Computed values

Task: estimate the DFT (r2SCAN) result for NiPtCu8 [P4/m].
Answer: a-axis length 5.690 Å, c 3.635 Å, calculated density 10.75 g/cm³, average nearest-neighbor distance 2.502 Å, shortest bond length from Pt to its first coordination sphere 2.592 Å and maximum first-shell bond length around platinum 2.594 Å

Task: estimate the DFT (r2SCAN) result for Te-site Se (SeTe) (next to 1 Ag and 3 Pt) in platinum silver telluride (Pt<sub>3</sub>Ag<sub>3</sub>Te<sub>8</sub>) [R-3m] (on 1 of 16 sublattice sites).
Answer: a-axis length 8.126 Å, c 20.02 Å, avg. dopant–NN distance (4 neighbors) 2.656 Å and relative variation of the volume per atom -1.240 %

Q: What does DFT (r2SCAN) give for La-site Hf (HfLa) in monoclinic lanthanum orthotantalate (on 1 of 4 sublattice sites)?
A: The a-axis length is 7.689 Å, the cell parameter along the b axis is 5.441 Å, the c is 7.697 Å, the avg. dopant–NN distance (8 neighbors) is 2.360 Å and the relative variation of the volume per atom is -3.524 %.

Q: What does revPBE give for barium gallium selenide (Ba<sub>2</sub>GaSe<sub>4</sub>) [P2<sub>1</sub>/c]?
A: The a-axis length is 13.516 Å, the cell parameter along the b axis is 6.597 Å, the c is 21.363 Å and the angle between the a and c axes is 104.20 degrees.
In the lab, Ba2GaSe4 (P21/c) shows a = 13.239, b = 6.431, c = 20.643 Å (single crystal, single-crystal X-ray diffraction, on the paper's own axes).

Q: What does hybrid DFT (HSE06) give for CsOsF6 [R-3m]?
A: The a-axis length is 8.153 Å, the c is 8.257 Å, the calculated density is 4.582 g/cm³ and the average nearest-neighbor distance is 2.045 Å.

Task: estimate the revPBE result for Ba<sub>2</sub>B<sub>10</sub>O<sub>17</sub> [P-1] (remark: it relaxed far from the starting structure).
Answer: a-axis length 6.866 Å, cell parameter along the b axis 10.360 Å, c 10.411 Å, angle between the b and c axes 74.66 degrees, angle between the a and c axes 82.38 degrees and lattice angle γ 71.59 degrees

Q: What does DFT (r2SCAN) give for hcp iridium [P6<sub>3</sub>/mmc] (ε<sub>biax</sub> = +1.2% in the (11-20) plane)?
A: The a-axis length is 2.749 Å, the c is 4.473 Å, the calculated density is 22.03 g/cm³, the average nearest-neighbor distance is 2.707 Å, the shortest bond length from Ir to its first coordination sphere is 2.707 Å and the maximum first-shell bond length around iridium is 2.749 Å.
When unstrained Ir (native iridium, Fm-3m) is measured, the density is 22.65 g/cm³.

Task: estimate the DFT (r2SCAN) result for Sc-site Y (YSc) (site 3 of 5) in scandium copper oxide (Sc<sub>5</sub>Cu<sub>5</sub>O<sub>13</sub>) [P1] (doped with 20% yttrium).
Answer: a-axis length 5.806 Å, cell parameter along the b axis 5.968 Å, c 8.843 Å, avg. dopant–NN distance (7 neighbors) 2.298 Å and relative variation of the volume per atom 3.162 %

Task: estimate the PBE+D3 result for rhombohedral perovskite praseodymium orthoaluminate.
Answer: a-axis length 5.365 Å and c 12.997 Å
Experiment gives it a = 5.334, c = 12.984 Å (neutron powder diffraction).

Q: What does DFT (r2SCAN) give for Sc3Zr2TiCo6 [Cmmm] (+2.4% biaxial strain in the (001) plane) (remark: doubtful)?
A: The a-axis length is 4.542 Å, the cell parameter along the b axis is 13.63 Å, the c is 6.234 Å, the calculated density is 6.184 g/cm³, the average nearest-neighbor distance is 2.702 Å and the shortest bond length from Ti to its first coordination sphere is 2.670 Å.

Task: estimate the DFT (r2SCAN) result for Ba-site Ca (CaBa) (17-fold site) in intermetallic Ba<sub>3</sub>Ag<sub>8</sub>Ga<sub>3</sub> [P-1] (on 1 of 6 sublattice sites).
Answer: a-axis length 4.755 Å, cell parameter along the b axis 8.798 Å, c 8.824 Å, avg. dopant–NN distance (17 neighbors) 3.419 Å and relative variation of the volume per atom -3.057 %

Task: estimate the DFT (r2SCAN) result for copper gallium sulfide (Cu<sub>2</sub>GaS<sub>3</sub>) [Cm].
Answer: a-axis length 6.465 Å, cell parameter along the b axis 11.18 Å, c 3.667 Å, calculated density 4.458 g/cm³, average nearest-neighbor distance 2.266 Å and mean interatomic distance between gallium and its 4 nearest neighbouring atoms 2.293 Å

Q: What does r2SCAN+rVV10 give for NbWSe<sub>2</sub>Te<sub>2</sub> [P-6m2]?
A: The a-axis length is 3.454 Å, the c is 13.83 Å, the calculated density is 8.018 g/cm³ and the average nearest-neighbor distance is 2.669 Å.

Q: What does revPBE give for cubic sodium chlorate?
A: The a-axis length is 6.906 Å.
Measurements on it find a = 6.55 Å (NaClO3 type).

Q: What does DFT (PBE) give for beta-sodium ferrite?
A: The a-axis length is 5.728 Å, the cell parameter along the b axis is 7.074 Å and the c is 5.458 Å.
Experiment gives it a = 5.672, b = 7.136, c = 5.377 Å (diffraction, on the paper's own axes).

Q: What does DFT (r2SCAN) give for rubidium lithium platinum fluoride (RbLiPtF<sub>6</sub>) [P312]?
A: The a-axis length is 5.246 Å, the c is 6.219 Å, the calculated density is 4.498 g/cm³ and the average nearest-neighbor distance is 2.050 Å.

Task: estimate the r2SCAN+D3(BJ) result for ZrMo2ReS8 [Pmm2].
Answer: a-axis length 3.277 Å, cell parameter along the b axis 12.01 Å and c 5.672 Å

Q: What does DFT (r2SCAN) give for intermetallic IrRu<sub>5</sub> [Cmmm] (ε<sub>biax</sub> = -3% in the (001) plane)?
A: The a-axis length is 3.687 Å, the cell parameter along the b axis is 11.05 Å, the c is 3.907 Å, the calculated density is 14.55 g/cm³, the average nearest-neighbor distance is 2.597 Å and the shortest bond length from Ru to its first coordination sphere is 2.582 Å.

Task: estimate the DFT (PBEsol) result for ordered Cd<sub>0.5</sub>Hg<sub>0.5</sub>Se [C2/c].
Answer: a-axis length 7.115 Å, cell parameter along the b axis 4.460 Å, c 13.24 Å, calculated density 7.586 g/cm³, average nearest-neighbor distance 2.544 Å and mean interatomic distance between cadmium and its 4 nearest neighbouring atoms 2.670 Å

Task: estimate the DFT (r2SCAN) result for NbNi2 [Fd-3m].
Answer: a-axis length 6.733 Å, calculated density 9.154 g/cm³ and average nearest-neighbor distance 2.517 Å

Q: What does DFT (r2SCAN) give for ordered Ta<sub>0.5</sub>Nb<sub>0.5</sub>N [P-3m1]?
A: The a-axis length is 2.920 Å, the c is 5.868 Å, the calculated density is 11.57 g/cm³, the average nearest-neighbor distance is 2.224 Å, the shortest bond length from Nb to its first coordination sphere is 2.256 Å and the maximum first-shell bond length around niobium is 2.256 Å.

Q: What does HSE06+D3 give for strontium bismuth oxide (Sr<sub>2</sub>Bi<sub>2</sub>O<sub>5</sub>) [Pnma]?
A: The a-axis length is 14.076 Å, the cell parameter along the b axis is 6.123 Å and the c is 7.548 Å.
Experimentally, it has a = 14.307 Å (powder XRD, on the paper's own axes).

Q: What does DFT (r2SCAN) give for PbGe3 [P-4m2] (-1% biaxial strain in the (110) plane)?
A: The a-axis length is 4.222 Å, the c is 6.014 Å, the calculated density is 6.587 g/cm³, the average nearest-neighbor distance is 2.551 Å, the shortest bond length from Ge to its first coordination sphere is 2.507 Å and the maximum first-shell bond length around germanium is 2.682 Å.

Task: estimate the DFT (r2SCAN) result for scandium zirconium nitride (Sc<sub>8</sub>ZrN<sub>6</sub>) [R-3] (P = 1.5 GPa).
Answer: a-axis length 5.557 Å, c 23.67 Å, calculated density 4.210 g/cm³ and average nearest-neighbor distance 2.189 Å

Q: What does DFT (PBEsol) give for body-centered orthorhombic beryllium dihydride?
A: The a-axis length is 3.993 Å, the cell parameter along the b axis is 8.753 Å and the c is 7.540 Å.
Experimentally, it has a = 4.16, b = 9.082, c = 7.707 Å (diffraction, on the paper's own axes).

Task: estimate the r2SCAN+D3 result for V<sub>2</sub>CAs [P6<sub>3</sub>/mmc].
Answer: a-axis length 3.092 Å and c 11.193 Å
Experimentally, it has a = 3.113 Å (powder, X-ray diffraction).

Task: estimate the r2SCAN0 result for gamma′-Fe4N [Pm-3m].
Answer: a-axis length 3.813 Å
In the lab, it shows a = 3.79 Å (powder).

Task: estimate the DFT (r2SCAN) result for Ni-site Mn (MnNi) in intermetallic Ti<sub>2</sub>NiAu [P4mm] (on 1 of 8 sublattice sites).
Answer: a-axis length 3.186 Å, c 6.012 Å, avg. dopant–NN distance (14 neighbors) 2.879 Å and relative variation of the volume per atom 1.080 %

Task: estimate the DFT (PBEsol) result for arsenious oxide [Fdd2].
Answer: a-axis length 4.783 Å, cell parameter along the b axis 16.99 Å, c 9.080 Å, calculated density 3.561 g/cm³ and average nearest-neighbor distance 1.804 Å
In experiments on As2O3 (amorphous), the density is 3738 kg/m³ (298 K).

Q: What does r2SCAN-L give for chalcopyrite AgGaSe2 [I-42d]?
A: The a-axis length is 6.062 Å and the c is 10.968 Å.
As measured, AgGaSe2 (I-42d) has a = 5.96 Å.

Q: What does DFT (r2SCAN) give for rubidium sodium indium bromide (Rb<sub>2</sub>NaInBr<sub>4</sub>) [P2/m]?
A: The a-axis length is 8.059 Å, the cell parameter along the b axis is 4.677 Å, the c is 8.197 Å, the calculated density is 3.576 g/cm³, the average nearest-neighbor distance is 3.219 Å and the conventional unit-cell parameter β is 109.2 degrees.

Task: estimate the DFT (PBEsol) result for a (10-11) film of MgB2 (about 11 Å thick).
Answer: a-axis length 3.061 Å, cell parameter along the b axis 8.793 Å, average nearest-neighbor distance 1.935 Å and distance between the outermost atomic planes 8.854 Å